Q: What does GGA-PBEsol give for monoclinic RbCuCl₂ [C2/m]?
A: The volume is 39.6 Å³/atom.

Task: estimate the r2SCAN+rVV10 result for C6H4BrClO [P21/c].
Answer: volume 12.6 Å³/atom
As measured, it has a volume of 13.05 Å³/atom (150 K, diffraction).

Task: estimate the GGA-PBEsol result for orthorhombic Cs₄PdPtH₄ [Cmmm].
Answer: volume 25.2 Å³/atom

Task: estimate the HSE result for triclinic AgCuCdSnSeS₃ [P1] ((010) biaxial strain, ε = -1.5%).
Answer: volume 23.6 Å³/atom